- Cu3NbPdTe4 (P-43m, no. 215), temperature: 300, bands: hse06, carriers: electrons, doping: 19: AMSET (r2SCAN's bands fitted to HSE06's, with spin-orbit coupling) rate at which polar phonons scatter electrons in the pure crystal at 300 K 9.5 per ps, Seebeck coefficient with 10¹⁹ electrons per cm³ at 300 K by AMSET -507 μV/K
- BiMgO2Br (Amm2): r2SCAN+rVV10 density 6.35 g/cm³, energy above competing phases 103 meV/atom, cohesive energy 4.18 eV/atom
- NaInS2 (P2): r2SCAN+rVV10 mass that the first step gives off as S 19.1 %
- Rb2FeTiO4 (C2221, no. 20): r2SCAN+U density 3.96 g/cm³
- La2CoNiI (P-6m2, no. 187): r2SCAN (remark: the magnetic order is undecided) largest atomic moment 1.21 μB, magnetisation 0.00 T, size of the spin polarisation at Fermi level 0.0 %, lead of parallel spins over the best other order -2 meV per magnetic atom
- CuSnO2 (P4mm, no. 99), 2D sheet, 3 monolayers: PBE+D3(BJ) (remark: doubtful) cleavage energy 0.4 J/m²
- NiAgCu2 (P4/mmm, no. 123): r2SCAN elastic constant C13 144.6 GPa, elastic constant C33 181.5 GPa, elastic constant C44 83.24 GPa, Drude plasma energy (mean over directions) 5.960 eV, Drude plasma energy (in the basal plane) 5.834 eV, Drude plasma energy (along c) 6.203 eV
- ZnCoMnO3 (Cc, no. 9): r2SCAN (remark: the magnetic order is undecided) net magnetic moment 0.3 μB per atom
- Hg2STe (P3m1, no. 156), +1% uniaxial deformation along [0001]: PBEsol energy relative to the unstrained cell 0.501 meV/atom, uniaxial stress, positive in tension 0.606 GPa
- MgCdSe2 (R3m, no. 160), (11-20) surface, 4.3 Å thick: PBEsol computed smallest direct gap 2.426 eV
- Cs3Fe2Cl9 (P-3m1, no. 164): r2SCAN+U+rVV10 computed least direct gap 2.31 eV
- TaSI3 (P2/c): r2SCAN+rVV10 computed band gap 1.1 eV
- ZrSiO4 (R-3m, no. 166): r2SCAN+D4 exfoliation energy 16.7 meV/Å²
- rock-salt BaTe, +1.5% [001] uniaxial strain, lateral dimensions fixed: r2SCAN computed smallest direct gap 2.342 eV
- KHf2N3 (I4/mmm, no. 139): r2SCAN volume 15 Å³ per atom
- MgCNi3 (Pm-3m, no. 221): PBEsol density of states within about 0.2 eV of the Fermi level 0.868 states/eV per atom, Drude plasma energy (mean over directions) 3.361 eV, resistivity times mean free path, ρλ (mean over directions) 11.18 10⁻¹⁶ Ω m² [lab value: plasma energy = 2.11 eV (polycrystal, 300 K, Drude-Lorentz fit to infrared conductivity)]
- Cs2AgBiCl6 double perovskite: r2SCAN+rVV10 formation energy -1.6 eV per atom
- Hg2Zn2(SO4)3 (C2/c, no. 15): HSE06 computed least direct gap 4.23 eV
- fcc Pt, shear strain of +1.2% between the [110] and [001] directions: BLYP density of states within about 0.2 eV of the Fermi level 2.060 states/eV per atom, mean Fermi velocity 3.648 10⁵ m/s, Drude plasma energy (mean over directions) 7.872 eV, resistivity times mean free path, ρλ (mean over directions) 3.896 10⁻¹⁶ Ω m², energy relative to the unstrained cell 0.151 meV/atom, shear stress 0.388 GPa [lab value: unstrained Pt (Fm-3m): plasma energy = 5.1 eV]
- rorisite (CaFCl) (P4/nmm): PBE0@PBE computed band gap 8.1 eV
- Li2SrSiS4 (I-42m, no. 121): r2SCAN hydrostatic piezoelectric coefficient 0.0 pC/N, largest piezoelectric shear coefficient 14.9 pC/N, largest coupling of a shear thickness vibration 2.6 %
- K3Cu3AlF12 (R-3m, no. 166): r2SCAN+rVV10 formation energy -2.3 eV per atom
- IrTeBr (P-3m1, no. 164): HSE06 computed band gap 1.6 eV
- guyanaite (CrO2H) (Pnnm, no. 58): PBE largest atomic moment 2.35 μB, magnetisation 0.00 T, lead of parallel spins over the best other order -27 meV per magnetic atom
- Na4Ba2O(PO4)2 (I4/mmm, no. 139): r2SCAN density 3.57 g/cm³, energy above competing phases 88 meV/atom, cohesive energy 4.92 eV/atom
- K3AlAs2O6 (P-3m1): HSE06 computed least direct gap 4.93 eV
- ThSiTe (I4/mmm, no. 139): r2SCAN formation energy -1.0 eV per atom
- ZnAl2Te4 (I-42m): r2SCAN+rVV10 computed band gap 1.4 eV
- NdTiTaO6 (Pmc21): HSE06 (remark: 4f levels left out) computed band gap 4.5 eV
- rhombohedral BiFeO3: r2SCAN+U largest altermagnetic splitting 0.29 eV, mean altermagnetic splitting 0.052 eV, lead of the best altermagnetic order over the best other 58.6 meV per magnetic atom
- Sr3Os2Tc2O12 (P-4m2, no. 115): r2SCAN+rVV10 density 7.20 g/cm³, energy above competing phases 39 meV/atom, cohesive energy 5.80 eV/atom
- alpha-GeSe (Pnma), sheet, 3 layers: rev-vdW-DF2 (remark: doubtful) cleavage energy 0.5 J/m²